First-principles data

RuTeSe in P2₁3, no. 198 / DFT (r2SCAN) / effective mass of electrons 0.35 m0
C14H18Cl2N2O2Pd in P21/c / r²SCAN+rVV10 shifted to the HSE06 gap / photon energy at which the direct absorption coefficient reaches 1 μm⁻¹ 3.64 eV / computed excess of the optical onset over the energy gap 0.35 eV / photon energy at which the direct absorption coefficient reaches 10 μm⁻¹ 3.86 eV / α at 589 nm (direct transitions only) 0.00 per μm / ideal solar conversion efficiency of a 0.5 micron thick PV cell without phonon-assisted absorption 0.7 %
orthorhombic barium silicide in Pnma, no. 62, Ga_Si, growth environment most conducive to this defect, lattice site 4c (0.41, 0.25, 0.59) / r²SCAN with HSE06 band edges / charge-state -1 formation energy (EF at the VB maximum) 1.40 eV
ScSb₂S₄Br in C2/m, no. 12 / r²SCAN+rVV10 / ionization potential (IP) of the isolated layer 6.05 eV / single-layer electron affinity 4.23 eV / layer height h from lowest to highest nucleus 4.56 Å / centre-to-centre layer separation in the crystal 5.83 Å / shortest distance between atoms in adjacent layers 3.37 Å
AgCd₂GaSe₂S₂ in Cm, no. 8, temperature: 600, carriers: electrons, doping: 19 / phonons at Γ and the response to a field (r²SCAN+rVV10) / ε_static as supplied to AMSET 10.8 / polar phonon effective energy ħω_eff 25 meV
MgCl₂·2H₂O in C2/m, no. 12 / r²SCAN + spin-orbit coupling / r2SCAN Eg w/ SOC 6.17 eV
Co₂NiAg in P2₁/m, no. 11 / DFT-PBEsol / formation energy per atom 0.29 eV/atom
amorphous Fe₇₂B₁₄Co₁₄ / DFT (r2SCAN) (remark: a learned potential made the glass; this method failed its lab check) / lattice thermal conductivity at room temperature 0.94 W/m·K
Mn₂NiPtN in P4/mmm, no. 123 / DFT (r2SCAN) / formation energy per atom -0.55 eV/atom
tetradymite-type Hf₂PTe₂ / r²SCAN+rVV10 / average volume per atom 24.7 Å3/atom
Eu₃Si₂As₄ in P2₁/c, no. 14 / r²SCAN+rVV10 / Eu 5d PDOS at EF (states/eV/Eu atom) 0.094 / Eu 4f PDOS at EF (states/eV/Eu atom) 0.86 / Si 3p PDOS at EF (states/eV/Si atom) 0.020 / As 4s PDOS at EF (states/eV/As atom) 0.003 / As 4p PDOS at EF (states/eV/As atom) 0.053
Hf₃Ir₂AuAl₃ in P6̄2m, no. 189 / DFT (r2SCAN) / Vzz(Al) 2.17 ×10²¹ V/m² / aluminum electric field gradient (EFG) asymmetry parameter 0.75
PaFeH₆ in R3̄m, no. 166 / DFT (r2SCAN) / average Pa Bader charge 2.24 e / average Fe Bader charge 0.35 e / average H Bader charge -0.43 e
Mg2Ni in I4/mcm / DFT-PBEsol / wavenumber of the lowest-lying optical phonon at the Brillouin zone centre (negative if imaginary) -56.97 cm-1
Sc₄CoRu₂Sn in R3̄m, no. 166 / DFT (r2SCAN) / bulk modulus B 118 GPa
rock-salt InN in Fm-3m, -3% uniaxial strain along [110] / MS-B86bl / average volume per atom 12.7 Å3/atom; vs observed: unstrained InN (P63mc): volume = 15.39 Å³/atom (diffraction)
IrPd₃Pt₄ in I4/mmm, no. 139, iridium-193 Mössbauer spectra / DFT (r2SCAN) / Ir isomer shift δ (vs. Ir metal) -0.41 mm/s
Ce3Pt5Si in Imma / DFT (r2SCAN) / per-atom electron population of the occupied Ce(5d) states 2.3 / centre of gravity of the occupied Ce 5d states with respect to the Fermi energy -2.98 eV / per-atom electron population of the occupied Ce(4f) states 1.1 / centre of gravity of the occupied Ce 4f states with respect to the Fermi energy -0.60 eV / per-atom electron population of the occupied Pt(5d) states 8.9 / centre of gravity of the occupied Pt 5d states with respect to the Fermi energy -3.45 eV
Ba₆P₂O in P2₁/c, no. 14 / hybrid DFT (HSE06) / computed single-spin-channel band gap 0.85 eV
tetragonal PrOCl(001) covered by tetragonal MgF₂(100) / r²SCAN+rVV10 with HSE06 band edges (remark: 4f levels left out) / valence-band edge of MgF₂ above that of PrOCl -3.35 eV / conduction-band edge of MgF₂ above that of PrOCl 0.39 eV
In2Sn2Bi3 in Cmmm / r²SCAN+rVV10 (remark: elastically unstable) / elastic stiffness C11 60.8 GPa / elastic stiffness C12 38.1 GPa / elastic stiffness C13 35.8 GPa / elastic stiffness C22 58.8 GPa / elastic stiffness C23 35.5 GPa / elastic stiffness C33 87.3 GPa
NdMoBO₆ in P2₁/c, no. 14 / DFT (r2SCAN) / shear modulus μ 39.7 GPa / Young's modulus (Y) 103 GPa / Poisson ratio 0.30 / theoretical density 5.13 g/cm3 / B 79.3 GPa / universal anisotropy index A^U 1.0
TiPt₃ on InP(001) / r²SCAN with HSE06 band edges (remark: this method failed its lab check) / electron injection barrier 0.31 eV / hole injection barrier 1.02 eV
ScHf2AgN in P4/mmm / DFT (r2SCAN) / interband contribution to ε2 at 3 eV 17 / interband contribution to ε2 at 5 eV 5.4
LaYPt2 in Amm2 / DFT (r2SCAN) / average interband dielectric loss factor ε″ over the 800–2500 nm band 26
CsAuHgS₂ in Cmme, no. 67 / mBJ / computed minimum direct energy gap 2.330 eV
manganese(II) chromate in Cmcm, no. 63 / r²SCAN+U / effective mass of electrons 0.99 m0
LuAgSn in P6̄2m, no. 189, Au_Ag, doped with 16.7% gold / WC / density of states N(E) averaged over approximately EF ± 0.4 eV 0.197 states/eV per atom
Fe₃CoPd₄ in P4/mmm, no. 123 / SevenNet-l3i5 (machine-learned potential) / wavenumber of the lowest-lying optical phonon at the Brillouin zone centre (negative if imaginary) 61.73 cm-1
amorphous ZrSiO4, Cl on O's site, mean over sites / hybrid DFT (HSE06) (remark: this method failed its lab check; a learned potential made the glass; the carrier often lies away from the defect) / charge-state transition level (−/+) referenced to the VBM 4.39 eV / charge-state transition level (−/+) under the CBM 1.17 eV
CaPt₃In₂ in P6/mmm, no. 191 / DFT (r2SCAN) / interband contribution to ε2 at 3 eV 5.3 / interband contribution to ε2 at 5 eV 6.7
A15 Nb3Pt in Pm-3n / DFT (r2SCAN) / interband contribution to ε2 at 0.5 eV 111 / interband contribution to ε2 at 0.75 eV 88 / interband contribution to ε2 at 1 eV 62 / interband contribution to ε2 at 1.25 eV 49 / interband contribution to ε2 at 1.5 eV 49 / interband contribution to ε2 at 2 eV 35